1. Rh2IrAl3 [P4/mmm]: DFT-PBEsol bulk modulus 224 GPa
2. MgZn2-type CaAl2: DFT-r2SCAN optical absorption per unit volume of a small spherical particle in water between 400 and 700 nm 16 μm²/μm³, optical absorption per unit volume of a small spherical particle in water between 700 and 1350 nm 4.9 μm²/μm³
3. Mg2TeSe [P3m1], Se vacancy, in the growth that favours it most: r2SCAN+rVV10 with HSE06 band edges charge-state +2 formation energy (EF at the VB maximum) -1.15 eV, charge-state +1 formation energy (EF at the VB maximum) 0.39 eV, charge-state 0 formation energy (EF at the VB maximum) 1.64 eV, charge-state -1 formation energy (EF at the VB maximum) 4.36 eV, charge-state -2 formation energy (EF at the VB maximum) 7.60 eV
4. BaCaMg2In4 [R-3m]: DFT-r2SCAN average Ba Bader charge 1.25 e, average Ca Bader charge 1.30 e, average Mg Bader charge 1.39 e, average In Bader charge -1.33 e
5. mitrofanovite Pt3Te4 [R-3m], I substitutional on Te (site 1 of 2), 1 in 16: r2SCAN+D3(BJ)-ATM DOS within ~0.4 eV of EF 0.327 states/eV per atom
6. AgSb(PO4)2 [P-3]: DFT-HSE06 calculated min. direct gap 4.15 eV, bandgap calculated with spin–orbit coupling (SOC) 4.02 eV, calculated lowest direct bandgap including spin-orbit interaction 4.02 eV
7. Ba2LaRuO6 [R-3]: r2SCAN0 largest single-site spin moment (m_max) 2.270 μB; vs experimental value: Ba2LaRuO6 (P-1): ordered moment 1.96 μB (powder, for Ru, neutron diffraction)
8. high-temperature GeSe2, Ge on the Se site, site 4e at 0.17 0.02 0.19: r2SCAN+rVV10 with HSE06 band edges N_unpaired (q = +2) 0.00, N_unpaired (q = 0) 0.00, N_unpaired (q = -1) 1, N_unpaired (q = -2) 0.00